Compound & Symmetry & System & Functional & Theoretical band-gap energy [eV] & experimental value \\
\hline
TiRh₄Al₅ & #123 & - & DFT-HSE06 & 0.00 & - \\
BeCO₃ & #91 & - & DFT-HSE06 & 8.10 & - \\
HfZrNiS₄ & #8 & (001) in-plane biaxial strain of -1% & DFT-HSE06 & 0.82 & - \\
antifluorite Rb₂O & #225 & - & DFT-PBEsol & 1.48 & - \\
KScTe₂ & #194 & - & DFT-HSE06 & 1.62 & - \\
La₄Ti₃O₁₂ & #148 & (112̄0) in-plane biaxial strain of -3% & DFT-HSE06 & 4.26 & La4Ti3O12 (R-3): optical gap = 3.9 eV (at an unstated temperature, from a diffuse-reflectance Tauc plot, on a powder) \\
Li2HfSe3 & C2/m & - & DFT-HSE06 & 2.02 & - \\
ordered Hf₀.₅Ti₀.₅Ga & #123 & - & DFT-r2SCAN & 0.00 & - \\
scheelite SrWO₄ & #88 & - & DFT-HSE06 & 6.05 & - \\
GaUCl₅ & #15 & - & r2SCAN+U & 1.71 & - \\
orthorhombic perovskite SrSnO₃ & #62 & - & DD-RSH-CAM with spin-orbit coupling & 4.85 & optical gap = 3.88 eV (298 K, direct allowed, undoped sample, UV-visible absorption) \\
In₄GaAs₄Sb & #8 & (010) slab, 8.6 Å thick & HISS & 1.73 & - \\
PdNiP & #189 & lattice fixed to that of FeNiP & SCAN+rVV10 & 0.00 & - \\
Li₂PbGeS₄ & #121 & using the r²SCAN-relaxed structure & G0W0 from PBE & 3.29 & optical gap = 2.41 eV (reported as an indirect gap, at an unstated temperature) \\
CuC₄N₁₀H₁₀Br₂ & #2 & - & r2SCAN+rVV10 & 1.34 & - \\
Ca₃GaO & #221 & (001) in-plane biaxial strain of -1.6% & HSEsol & 0.00 & - \\
orpiment (As₂S₃) & - & - & RPBE & 2.34 & band gap = 2.5 eV (monoclinic) \\
LaLuV₂O₈ & #13 & superlattice period 2 + 2 & DFT-HSE06 & 4.47 & - \\
CaAg₂In & #225 & - & r2SCAN+D3(BJ)-ATM & 0.00 & - \\
NaZnPuO₅ & #15 & - & DFT-HSE06 & 2.79 & - \\
PuI2F4 & P-1 & - & DFT-HSE06 & 0.00 & - \\
RbHg2F8 & P-1 & - & DFT-HSE06 & 0.00 & - \\
Ba2Si2P & Fmmm & - & r2SCAN+rVV10 & 0.00 & - \\
Ta4Nb3 & P6/mmm & -3.6% biaxial strain in the (0001) plane & DFT-r2SCAN & 0.00 & - \\
Nb₅Se₄ & #87 & under uniaxial strain of +1.5% in the [100] direction & DFT-PBEsol & 0.00 & unstrained Nb5Se4 (I4/m): band gap = 0 eV (a metal, no gap) \\
MgCd2Te3 & Imm2 & - & DFT-HSE06 & 2.13 & - \\
Cu18Ga & R-3 & - & DFT-r2SCAN & 0.00 & - \\
Na₂SnO₃ & #15 & - & DFT-HSE06 & 4.39 & band gap = 4.2 eV (powder, diffuse reflectance at room temperature) \\
Sr2Bi2O4BrCl & Pm & - & HSE03 & 4.45 & - \\
C24H20CdN10O6 & P-1 & - & DFT-HSE06 & 2.84 & - \\
Li₂HgSnS₂Te₂ & #5 & under +1.8% shear between [010] and [001] & DFT-HSE06 & 1.89 & - \\
RbRhH₄ & #2 & - & DFT-HSE06 & 2.40 & - \\